Computed values

TiCuSn (P63mc) / r²SCAN (remark: without LO-TO splitting) / highest optical phonon frequency at Γ 236 cm-1
Cd1 Hg4 Se4 Te1 (I-4m2, No. 119) / r²SCAN (remark: without LO-TO splitting) / highest optical phonon frequency at Γ 174 cm-1
As1 P1 Pb1 Zn1 (R3m, No. 160) / PET-OMAD-S (machine-learned potential) (remark: without LO-TO splitting) / highest optical phonon frequency at Γ 290 cm-1
ordered In0.5Ga0.5S (P2_1/m, No. 11), (010)-plane biaxial strain: +2.4% / HSE (remark: without LO-TO splitting) / highest optical phonon frequency at Γ 424 cm-1
Ti2PdB2 (Cmmm) / SevenNet-0 (machine-learned potential) (remark: doubtful: it relaxed to a cell whose proportions differ from the given one's by over 8%; without LO-TO splitting) / highest optical phonon frequency at Γ 736 cm-1
Ba1 O6 (C2/c, No. 15) / r²SCAN (remark: without LO-TO splitting) / highest optical phonon frequency at Γ 1389 cm-1
Br6 Na2 Zr1 (Fm-3m, No. 225) / r2SCAN+D3(BJ) (remark: without LO-TO splitting) / highest optical phonon frequency at Γ 237 cm-1
Cl6 Cs1 Pb1 Tl1 (P312, No. 149), (11-20) biaxial strain, ε∥ = +2%, ε⊥ = 0 / r²SCAN (remark: without LO-TO splitting) / highest optical phonon frequency at Γ 235 cm-1
Co3 Mn5 Nb3 Zn1 (P3m1, No. 156) / GGA-PBEsol (remark: without LO-TO splitting) / highest optical phonon frequency at Γ 368 cm-1
Ba1 O5 Si1 Zr1 (C2/c, No. 15) / r²SCAN (remark: has imaginary modes; without LO-TO splitting) / highest optical phonon frequency at Γ 932 cm-1
Cu2CdGeTe4 (I-42m), at 1 GPa / GGA-PBEsol (remark: without LO-TO splitting) / highest optical phonon frequency at Γ 226 cm-1
Ba1 O8 Pb1 W2 (I-4m2, No. 119) / r²SCAN (remark: without LO-TO splitting) / highest optical phonon frequency at Γ 967 cm-1
Ti3MoCo3Al (P-6m2) / PET-OMat-S (machine-learned potential) (remark: without LO-TO splitting) / highest optical phonon frequency at Γ 339 cm-1
NaCl-type KI / PET-MAD, harmonic, on a structure that the potential relaxed and DFT didn't (remark: without LO-TO splitting) / highest optical phonon frequency at Γ 102 cm-1 [experiment: KI (Fm-3m): highest zone-centre phonon 101 cm⁻¹ (film, far-infrared transmission)]
Ge4SnSSe4 (R3m) / GGA-PBEsol (remark: without LO-TO splitting) / highest optical phonon frequency at Γ 229 cm-1
Ho2 S3 (Pnma, No. 62) / r²SCAN (remark: without LO-TO splitting) / highest optical phonon frequency at Γ 348 cm-1
CsCl-type PdCu, (111)-plane biaxial strain: -0.5% / MEAM (force field) (remark: without LO-TO splitting) / highest optical phonon frequency at Γ 182 cm-1
Cd5 S1 Te5 Zn1 (P3m1, No. 156) / GGA-PBEsol (remark: without LO-TO splitting) / highest optical phonon frequency at Γ 271 cm-1
In4 N3 Sb1 (Pmm2, No. 25) / PET-MAD-S 1.6 (machine-learned potential) (remark: without LO-TO splitting) / highest optical phonon frequency at Γ 527 cm-1
S2 Te2 V1 W1 (P3m1, No. 156), fixed NbWS2Te2 cell / rVV10 (remark: without LO-TO splitting) / highest optical phonon frequency at Γ 354 cm-1
Cd1 Hg2 Mg1 Se4 (I-42m, No. 121), +0.8% uniaxial deformation along [100] / HSE (remark: without LO-TO splitting) / highest optical phonon frequency at Γ 270 cm-1
In1 O3 Sn1 (P-31m, No. 162) / r2SCAN+D3(BJ) (remark: without LO-TO splitting) / highest optical phonon frequency at Γ 719 cm-1
Cu2 Hf1 Te3 (Imm2, No. 44) / PET-OMat-S (machine-learned potential) (remark: without LO-TO splitting) / highest optical phonon frequency at Γ 188 cm-1
PbSi3Ge4 (R3m), -2.25% biaxial strain in the (0001) plane / PET-MAD-S 1.6 (machine-learned potential) (remark: without LO-TO splitting) / highest optical phonon frequency at Γ 405 cm-1
Ag3NiAl4 (P4/mmm) / r²SCAN (remark: without LO-TO splitting) / highest optical phonon frequency at Γ 335 cm-1
Zn2Mg3S4Se (R3m) / SevenNet-0 (machine-learned potential) (remark: without LO-TO splitting) / highest optical phonon frequency at Γ 349 cm-1
As1 Cd1 Ga1 Se1 (R3m, No. 160) / GGA-PBEsol (remark: without LO-TO splitting) / highest optical phonon frequency at Γ 247 cm-1
Ge2 Pb1 Si5 (Pmm2, No. 25) / GGA-PBEsol (remark: without LO-TO splitting) / highest optical phonon frequency at Γ 456 cm-1
Al2 Ba2 Mn1 O6 (R-3m, No. 166) / SevenNet-l3i5 (machine-learned potential) (remark: without LO-TO splitting) / highest optical phonon frequency at Γ 871 cm-1
Mg1 S1 Se1 Sn1 (P-4m2, No. 115) / r²SCAN (remark: without LO-TO splitting) / highest optical phonon frequency at Γ 319 cm-1
In1 Ti2 Zn1 (P4/mmm, No. 123) / GGA-PBEsol (remark: without LO-TO splitting) / highest optical phonon frequency at Γ 287 cm-1
Sc2 Te1 (P6_3mc, No. 186) / HSE (remark: without LO-TO splitting) / highest optical phonon frequency at Γ 250 cm-1